DFT results

r²SCAN+rVV10 predicts that the yttrium indium sulfide Y2InS [R-3m, No. 166] has a 450 nm reflectance of 41 %, a 550 nm reflectance of 58 %, a 633 nm reflectance of 59 % and a 650 nm reflectance of 58 %. r²SCAN gives the cesium barium beryllium fluoride Cs2BaBe2F8 [R-3m, No. 166] a hull distance of 22 meV/atom, a cohesive energy Ec of 4.97 eV/atom and a D_calc of 4.40 g/cc. r²SCAN+rVV10 gives the potassium thallium ruthenium chloride KTlRuCl6 [C2, No. 5] an average volume of potassium atoms by Bader partitioning of 22.1 Å^3, an average volume of thallium atoms by Bader partitioning of 32.5 Å^3, an average volume of ruthenium atoms by Bader partitioning of 12.6 Å^3 and an average volume of chlorine atoms by Bader partitioning of 29.9 Å^3. r²SCAN+rVV10, quasi-harmonic to first order predicts that hexagonal Li3P [P63/mmc] has a r²SCAN orientation-averaged coefficient of linear thermal expansion at room temperature of 22.7 ppm/K, an average Grüneisen parameter at room temperature (r2SCAN) of 1.16 and a constant-volume thermal pressure coefficient at room temperature from the r2SCAN functional of 2.69 MPa/K. GGA-PBEsol predicts that the rhenium molybdenum oxide ReMo3O12 [Im-3m, No. 229] (remark: doubtful) has a mean density of states in a window of roughly ±0.4 eV centred on EF of 0.130 states/eV per atom. r²SCAN predicts that BaInGe4N7 [P63mc] has a net magnetization of 0.00 μ_B/atom. r²SCAN predicts that AgAsO2 [C2] has a modulus of hydrostatic compression of 47.3 GPa. r²SCAN predicts that La8O8Te3Se [P4/mmm, No. 123] has a Vzz at the Se nucleus of -3.30 ×10²¹ V/m² and an EFG asymmetry parameter η at the Se site of 0.00. r²SCAN gives Cu2RhSe2S [C2/m, No. 12] a real part of the dielectric function at 633 nm of 3.2 and an imaginary permittivity ε″ at 633 nm of 13. r²SCAN predicts that intermetallic La2AgGa10 [I4/mmm, No. 139] has an unscreened Drude plasma frequency ħω_p of 4.49 eV, a minimum unscreened ħω_p over polarizations of 1.96 eV, a lowest plasmon frequency of 13.39 eV, a Q_LSP (−ε′/ε″) at 633 nm of 0.18, a fraction of incident sunlight absorbed by an opaque specimen of 34 % and a visible light transmittance of a 10 nm film of 15 %. r²SCAN+U gives Ni2Rh2O5 [C2/m] a D_calc of 7.17 g/cc, an energy above the lowest-energy combination of other phases of 77 meV/atom and a D(EF) of 0.20 per eV per atom. GGA-PBEsol predicts that CsKCa2Sb2 [P4mm] has a static εr of 13.0. DFT-LDA gives MoGaAs [P4/nmm] a heat of formation of -0.31 eV/atom. r²SCAN predicts that intermetallic Rh4Zn3Ga [I4/mmm, No. 139] has a shear modulus G of 91.6 GPa, a Young's modulus E of 239 GPa, a ν of 0.30, a D_calc of 10.6 g/cc, a modulus of hydrostatic compression of 202 GPa and an elastic anisotropy (universal index) of 0.32. r²SCAN with HSE06 band edges predicts that Co substituting for Cd in Ag4CdSi2S7 [Cc, No. 9] (remark: further charges may be stable) has an emission linewidth at room temperature for hole capture by the -1 charge state of 0.31 eV. r²SCAN+U gives Mg30ZnMnO32 [P4/mmm] a D_calc of 3.77 g/cc and an energy above the lowest-energy combination of other phases of 7 meV/atom. CHGNet 0.3.0 (machine-learned potential) predicts that a CdCoOS(101) slab [P4/nmm, No. 129] (10.2 Å slab) has a surface formation energy of 0.24 J/m2. r²SCAN+rVV10 gives amorphous Ge–Sb–Te–Se (42 at.% Ge, 24 at.% Sb, 11 at.% Te and 23 at.% Se) (remark: a learned potential made the glass; this method failed its lab check; its conductivities tend to be low) a κAF at room temperature of 0.174 W m-1 K-1 and a coefficient of thermal diffusivity at room temperature of 0.125 mm²/s. HSE06 with spin–orbit coupling gives holes in the valence band of Li3VO4·8H2O [P1, No. 1] (remark: The holes are so heavy that they may hop rather than move in bands, which the calculation assumes) a highest power factor normalised by the relaxation time at room temperature of 4.2 ×10¹⁰ W/(m K² s), a highest power factor normalised by the relaxation time at 600 K of 4.0 ×10¹⁰ W/(m K² s) and a highest power factor normalised by the relaxation time at 900 K of 3.2 ×10¹⁰ W/(m K² s). DFT-LDA gives Pb2CoZnO2Se2 [P3m1, No. 156] (remark: not the ground state) a largest on-site spin moment of 2.227 Bohr magnetons. r²SCAN+rVV10 with HSE06 band edges gives a film of trigonal BaZnO2(10-12) on half-Heusler LiAlSi(110), coincidence cell 2 a valence band lineup (BaZnO2 measured from LiAlSi) of -3.10 eV and a conduction band lineup (BaZnO2 measured from LiAlSi) of 0.417 eV. GGA-PBEsol predicts that a Sr2Ca2SbBiO(100) slab [I4mm, No. 107] (4.8 Å slab) has a surface formation energy of 0.77 J/m2. r²SCAN+rVV10 gives the (10-12) surface of barium gold phosphide BaAuP [P6_3/mmc, No. 194] a workfunction of 2.90 eV. r²SCAN gives 155Gd Mössbauer spectroscopy of Gd(SeO3)Cl [Pnma, No. 62] a Gd IS (vs. SmPd3 source) of 0.55 mm/s, a nuclear quadrupole coupling constant of gadolinium of -4.76 mm/s, a Vzz at the Gd nucleus of -10.8 ×10²¹ V/m² and an EFG asymmetry parameter η at the Gd site of 0.50. r²SCAN predicts that the hafnium oxide Hf3O [R-3c, No. 167] has a line resistivity at 8 nm linewidth and 300 K (square cross-section, r2SCAN) of 49.9 μΩ·cm. N12 gives neutral Ga on the Al site (site 1 of 4) in Ga3Al4As6Sb [Imm2, No. 44] (supercell size: 28 atoms, reference: pure elements) a formation enthalpy of -0.01 eV. r²SCAN+U predicts that the radium yttrium chromium oxide Ra2YCr3O8 [P4/mmm, No. 123] has a heat of formation of -2.71 eV/atom. r²SCAN+U predicts that the lanthanum gadolinium titanium oxide LaGdTi2O7 [P2_1, No. 4] has a compression modulus of 163 GPa. r²SCAN, Reuss's bound, as under hydrostatic pressure gives otavite (CdCO3) [R-3c] a compression modulus of 98 GPa. In the lab, it shows a bulk modulus of 97 GPa (calcite structure, powder, 300 K, high-pressure energy-dispersive XRD). r²SCAN gives cubic disodium sulfide a volume of 22.8 A^3/atom. Measurements on it find a volume of 23.39 Å³/atom (diffraction). r²SCAN+rVV10 predicts that the mercury tin selenide HgSnSe [Cmme, No. 67] has an unscreened Drude plasma frequency ħω_p of 3.45 eV, a minimum unscreened ħω_p over polarizations of 3.01 eV, a lowest plasmon frequency of 14.03 eV, a fraction of incident sunlight absorbed by an opaque specimen of 47 %, a visible light transmittance of a 10 nm film of 14 % and a spectral extent of optical hyperbolicity of 0.00 eV. r²SCAN gives neutral Au on the Sn site (4-fold site) in intermetallic Sr2Au4AgSn3 [P-4m2, No. 115] (supercell size: 30 atoms, reference: pure elements) a formation enthalpy of 0.66 eV.